r²SCAN gives Ru$_2$B$_3$ (P6$_3$/mmc) a bulk modulus of 316 GPa.
r²SCAN and r²SCAN+rVV10 predicts that wurtzite CdTe (P6$_3$mc) (remark: signs depend on the cell's orientation) has an ions' part of the Pockels coefficient (r33) of -0.87 pm/V, an ions' part of the Pockels coefficient (r13) of 0.61 pm/V and an ions' part of the Pockels coefficient (r51) of 0.46 pm/V.
r²SCAN gives ZnCu$_2$GeTe$_4$ (I$\bar{4}$2m) (+1.5% uniaxial strain along [100]) a lattice constant c of 11.91 Å, a density of 5.893 g/cm³, a mean distance to the nearest neighbour of 2.583 Å, a shortest distance from Cu to its first shell of neighbours of 2.557 Å, a longest distance from Cu to its first shell of neighbours of 2.558 Å and a mean transverse strain of -0.530 %. When unstrained ZnCu2GeTe4 (stannite, I-42m) is measured, the density is 6.067 g/cm³ (300 K, X-ray). When unstrained ZnCu2GeTe4 (I-42m) is measured, a = 5.95, c = 11.89 Å (powder X-ray diffraction).
r²SCAN+U+rVV10 gives CrI3 (R-3) a magnetisation of 0.25 T. In experiments on it, the saturation magnetisation is 0.269 T (BiI3 type).
r²SCAN+rVV10 predicts that C$_{13}$H$_{10}$ClN$_3$O$_3$ (P$\bar{1}$) has a calculated band gap of 2.97 eV.
r²SCAN with HSE06 band edges predicts that a F-for-O substitution in UK$_2$O$_4$ (I4/mmm) (site 4e at 0 0 0.15, in the growth that favours it most) has a formation energy with Fermi level in mid gap of 0.11 eV.
r²SCAN predicts that Hf$_4$MgLa$_8$O$_{20}$ (Pm) has a volume of 16.1 Å³/atom.
r²SCAN+rVV10 with dielectric-dependent hybrid r²SCAN band edges gives an AlAs(110)/SiGe(110) heterostructure, coincidence cell 2 (remark: this method missed its lab check) a valence offset (film less substrate) of -1.00 eV and a conduction offset (film less substrate) of 0.23 eV.
r²SCAN predicts that strontium in copper has a slope of the stacking-fault energy of -5.458 mJ/m² per at.%, a stacking-fault energy of the pure metal of 51.074 mJ/m² and a volume added per dissolved atom of 20.600 Å³.
r²SCAN predicts that rhombohedral SmOF (at 300 K) has a cubic forces at classical thermal displacements percent of harmonic of 16, a four phonon percent of heat carrying phonons scattering of 5 and a tunnelling percent of conductivity of 3.
HSE gives Ni2MoTe6 (C2/m) (remark: not the ground state; doubtful: the cells may differ in a second way, such as a distortion that only some of them made, so their differences needn't come from the stated change) a magnetic moment of 0.30 μB/atom.
r²SCAN+rVV10 predicts that Na3TiV2Te6 (C2/m) has a sizes of spin moments (with spin-orbit coupling, Ti) of 0.25 μB, a sizes of spin moments (with spin-orbit coupling, V) of 2.32 μB and a net spin moment (with spin-orbit coupling) of 5.11 μB per formula unit.
r²SCAN+U gives MnH2P4O12 (No. 14) a largest spin moment within a sphere of 4.28 μB, a mean spin splitting in the top 1 eV of filled states of 0.003 eV, a mean spin splitting in the bottom 1 eV of empty states of 0.008 eV and a best other order less best altermagnet of 0.0 meV per magnetic atom.
r²SCAN+rVV10 predicts that K3WS4 (Pnma) has a cohesive energy with spin-orbit coupling of 4.03 eV/atom.
r²SCAN gives the (10$\bar{1}$1) Al$_2$Ti$_5$C$_3$ MAX phase surface (outermost layer a half layer of Ti, subsurface Al, Ti and Ti) a surface energy of 2.98 J/m2.
r²SCAN predicts that Ga$_3$Sc$_4$Ge (Imm2) has a formation energy of -0.75 eV/atom.
r²SCAN gives SnNbTa (I4mm) a resistivity from phonons at 300 K (in the basal plane) of 22.16 μΩ cm, a resistivity from phonons at 300 K (along c) of 18.16 μΩ cm, an electron-phonon coupling constant λ of 0.285 and an electrons' mean free path at 300 K of 9.286 nm.
r²SCAN gives TiBaTeO$_6$ (P$\bar{3}$1c) an electronic permittivity of 3.70, an ionic permittivity of 9.13, a refractive index of 1.92, a birefringence of 0.251, a reflectance below the gap of 0.100 and an electronic polarisability of 15.4 Å³ per formula unit.
r²SCAN+rVV10 gives BiAuCa (R3m) a states at Fermi level with spin-orbit coupling of 0.25 per eV per atom.
GGA-PBEsol predicts that PbCl$_2$ (P2$_1$/m) (+0.5% biaxial strain in the (100) plane) has a volume of 29.0 Å³/atom. Experiment gives unstrained PbCl2 (Pnma) a volume of 25.91 Å³/atom (diffraction).
GW (G₀W₀@HSE06) predicts that Au$_2$NaKTe$_2$ (Amm2) has a calculated band gap of 2.62 eV.
r²SCAN gives SnIrNi$_2$ (P4/mmm) a colour CIELAB (L*) of 82, a colour CIELAB (a*) of -1, a colour CIELAB (b*) of 2 and a colour CIELAB (C*) of 2.
r²SCAN+rVV10 gives TiV2S6 (C2/m) a plasma frequency of 1.43 eV, a rms Fermi velocity of 2.39 ×10⁵ m/s, a resistivity times mean free path of 68.3 ×10⁻¹⁶ Ω m², a lowest plasma frequency of 0.32 eV, a highest plasma frequency of 1.78 eV and a resistivity times mean free path along best axis of 42.6 ×10⁻¹⁶ Ω m².
r²SCAN predicts that RuNiS$_4$ (P2$_1$/c) has an elastic constant (C11) of 293 GPa, an elastic constant (C12) of 39.4 GPa, an elastic constant (C13) of 41.6 GPa, an elastic constant (C22) of 306 GPa, an elastic constant (C23) of 54.8 GPa and an elastic constant (C33) of 300 GPa.
r²SCAN gives PtNbTi$_2$N (P4/mmm) a site moments (Ti) of 0.19 μB and a site moments (Nb) of 0.15 μB.
r²SCAN+D3(BJ) predicts that AgNa$_2$AsO$_4$ (I$\bar{4}$) has a lowest optical phonon at the zone centre (negative if imaginary) of 34.05 cm⁻¹, a mean electronic relative permittivity of 3.083, a long-wavelength refractive index (mean over directions) of 1.756 and a birefringence (extraordinary less ordinary index) of -0.042.
r²SCAN gives Au$_4$AgPd$_3$ (I4/mmm) an elastic constant (C11) of 190 GPa, an elastic constant (C12) of 129 GPa, an elastic constant (C13) of 150 GPa, an elastic constant (C33) of 187 GPa, an elastic constant (C44) of 66.7 GPa and an elastic constant (C66) of 37.9 GPa.
HSE predicts that CuSr$_2$O$_2$Cl$_2$ (I4/mmm) has a calculated least direct gap of 3.54 eV.
r²SCAN predicts that Nb$_2$TaSe$_4$ (C2/m) has a volume of 20.1 Å³/atom.
r²SCAN predicts that IrCoCr$_2$ (I4/mmm) has a calculated band gap with spin-orbit coupling of 0.00 eV.
GGA-PBEsol predicts that ordered Sn$_{0.375}$Si$_{0.125}$Ge$_{0.5}$ (Cm) (+3% uniaxial strain along [001]) has a density of states within about 0.2 eV of the Fermi level of 0.130 states/eV per atom, an energy relative to the unstrained cell of 5.609 meV/atom and a uniaxial stress, positive in tension of 2.199 GPa.
r²SCAN+rVV10 predicts that HgBr$_2$ (P$\bar{3}$m1) has a spontaneous polarisation of 0.0 μC/cm².